DFT results

At the r2SCAN+rVV10 level, triclinic Tl2(C3H6)(B12H12) (space group #1) shows a net magnetic moment of 0.0 μB/atom.

At the PBEsol+D3(BJ) level, zinc-blende gallium arsenide shows a volume of 22 Å³/atom. When it is measured, the volume is 22.59 Å³/atom (diffraction).

At the MACE-MPA-0 (machine-learned potential) level, trigonal Hf1 Mo1 N1 (space group #156) (remark: without LO-TO splitting) shows a highest zone-center phonon frequency of 435 cm-1.

At the r2SCAN level, tetragonal As4 Mo1 Ti4 (space group #87) shows a formation energy of -0.9 eV/atom.

According to r2SCAN, triclinic NbP2O7 (niobium pyrophosphate) (space group #2) has a volume of 16 Å³/atom. In experiments on NbP2O7 (Pa-3), the volume is 13.20 Å³/atom (diffraction).

At the r2SCAN+rVV10 level, the (111) surface of AcIn (space group Pm-3m) shows a surface energy of 0.9 J/m2.

According to r2SCAN, rhombohedral Ca2NCl (calcium nitride chloride) (space group #166) has a formation energy of -1.8 eV/atom.

According to r2SCAN+rVV10, rhombohedral O6 Rb2 Se2 Zn1 (space group #166) has a volume of 16 Å³/atom.

According to r2SCAN, Na2AuP (space group Cmcm) (remark: without LO-TO splitting) has a highest zone-center phonon frequency of 344 cm-1.

According to r2SCAN+rVV10, monoclinic K2 S6 Sn3 (space group #12) has a net magnetic moment of 0.0 μB/atom.

According to PET-OMat-S+D3(BJ) (machine-learned potential), a sheet of SnPtS2Se2 (space group P2/m) (2 layers) has a cleavage energy of 0.4 J/m2.

At the r2SCAN+rVV10 level, vacancy-ordered double perovskite Rb2HfBr6 shows a mean mass of the heavier carrier of 1.64 mₑ and a ratio of the heavier carrier's mean mass to the lighter one's of 1.11.

According to r2SCAN, tetragonal Ga2 Lu2 Mg1 (space group #127) has a bulk modulus of 72 GPa.

According to PBEsol, from the optical spectrum, NiCu4Al2 (space group R-3m) (wavelength: 800, thickness: 10) has a plasma energy of the free electrons of 7.56 eV.

At the HSE06 level, orthorhombic Cu1 Ga1 P2 Rb2 (space group #59) shows a computed band gap of 0.6 eV.

According to PBE+D3(BJ), a sheet of monoclinic Ge1 Se8 Sn3 (space group #10) (1-layer) has a cleavage energy of 0.4 J/m2.

According to r2SCAN+rVV10, orthorhombic C1 Mn1 N1 Th1 (space group #62) has a largest atomic moment of 2.83 μB, a magnetisation of 0.00 T and a lead of parallel spins over the best other order of -98 meV per magnetic atom.

At the r2SCAN level, hexagonal Be3 K1 Li2 P3 (space group #194) shows a computed band gap of 0.0 eV.

At the PBE level, rhombohedral B6 Sc1 Ta2 (space group #166) shows a net magnetic moment of 0.0 μB/atom.

According to PET-OMAD-S+D3(BJ) (machine-learned potential), trigonal Ga6 S1 Se3 Te2 (space group #150) has a shear modulus (Hill average) of 21.18 GPa, a Young's modulus (Hill average) of 53.24 GPa, a highest zone-centre vibration of the computed cell of 334.5 cm⁻¹ and an energy of mixing from Ga2TeSe and Ga2SSe in the P-6m2 structure of -5.765 meV/atom.

According to HSE06, monoclinic F4 H1 K1 O1 Te1 (space group #4) has a computed band gap of 6.8 eV.

At the r2SCAN level, triclinic B3 N3 O4 Si2 (space group #1) (nonmagnetic calculation) shows a volume of 11 Å³/atom.

At the r2SCAN level, double perovskite Dy2CoTiO6 shows a spin polarisation of a current along its best direction of 0.0 %, a largest altermagnetic splitting of 0.00 eV, a mean altermagnetic splitting of 0.000 eV and a lead of the best altermagnetic order over the best other of -7.3 meV per magnetic atom.

According to r2SCAN+rVV10, trigonal Al1 Si1 Te3 (space group #162) has a net magnetic moment of 0.0 μB/atom.

According to r2SCAN, trigonal As2 Hf1 Mn1 (space group #156) has a formation energy of -0.7 eV/atom.

According to EAM (force field), CuAl (space group P2/m) (remark: doubtful: it relaxed to a cell whose proportions differ from the given one's by over 8%) has a volume of 15 Å³/atom. Experiment gives CuAl (C2/m) a volume of 14.03 Å³/atom (diffraction).

According to HSE06, tetragonal Cl4 K2 N1 Re1 (space group #99) has a computed band gap of 2.0 eV.

According to MS2, VNb2C (space group P63/mmc) (remark: not the ground state) has a net magnetic moment of 0.4 μB/atom.

According to PBE, hexagonal Mn1 P1 Zr1 (space group #189) has a largest atomic moment of 1.58 μB, a magnetisation of 0.09 T, a size of the spin polarisation at Fermi level of 15 % and a lead of parallel spins over the best other order of -56 meV per magnetic atom. In the lab, Mn1 P1 Zr1 (Pnma) shows a net moment of 0.633 μB/atom (at 50 K, by magnetometry, on a single crystal).

According to BLYP, cubic Ag1 Mg2 Rh1 (space group #225) has a formation energy of -0.5 eV/atom.

At the r2SCAN+rVV10 level, orthorhombic K2 Mn1 Se2 (space group #72) shows a Young's modulus of 28 GPa.

At the r2SCAN+rVV10 level, tetragonal RbOH·2H2O (space group #99) shows a net magnetic moment of 0.0 μB/atom.